First-principles data

We ran PET-OMat-S (machine-learned potential) on PbSb2O6-type SrSb₂O₆ and found that its mean atomic volume is 15 Å3/atom. In experiments on it, the volume is 14.35 Å³/atom (294 K, diffraction).

When cubic FeNaO₂ (Fd3̄m) is calculated with r2SCAN, the net spin moment is 0.0 μB per atom. Measurements on FeNaO2 (R-3m) find a saturation moment per atom of 1.25 μB (in a saturating field, pulsed-field magnetization to 25 T).

We ran PBEsol+D3(BJ) on a sheet of Al2SeS (P63mc) (1 layer) and found that its cleaving energy is 0.4 J/m^2.

When rhombohedral Rb₂SBr₃I₃ (R3m) is calculated with PW91 (remark: doubtful), the effective mass of electrons is 0.26 m₀.

We ran HSE06 on tetragonal SnF₂ and found that its theoretical bandgap is 4.2 eV.

When ZB GaAs is calculated with PBEsol, the modulus of rigidity (Hill average) is 43.20 GPa, the VRH Young's modulus is 107.3 GPa, the C11 is 109.5 GPa, the C12 is 49.29 GPa and the C44 is 55.06 GPa. Measurements on it find a shear modulus of 46.6 GPa, a Young's modulus of 117 GPa, a C11 of 118.8 GPa (single crystal, 293 K, ultrasonic), a C12 of 53.8 GPa (cubic, single crystal) and a C44 of 59.4 GPa (zincblende, single crystal, pure).

We ran r2SCAN on antiperovskite La3AlN (Pm-3m) and found that its mean atomic volume is 27 Å3/atom.

When cubic TaYRa₂O₆ (Fm3̄m) is calculated with TASK, the theoretical difference between the minimum direct gap and the fundamental gap with the TASK functional is 0.01 eV.

When HfRh3 (Pm-3m) (-1.2% biaxial strain in the (001) plane) is calculated with r2SCAN, the mean atomic volume is 15 Å3/atom. Measurements on unstrained HfRh3 (Pm-3m) find a volume of 14.96 Å³/atom (diffraction).

We ran r2SCAN on tetragonal FeAgS₂ (I4̄2d) and found that its effective mass of electrons is 1.43 m₀.

When Ta3CAs (Cmcm) is calculated with r2SCAN, the shear modulus G is 94 GPa and the modulus of elasticity in tension is 248 GPa.

We ran r2SCAN+rVV10 on tetragonal Li₄SbBr (I4₁/a) and found that its density is 2.74 g/cc and its cohesive energy per atom is 2.77 eV per atom.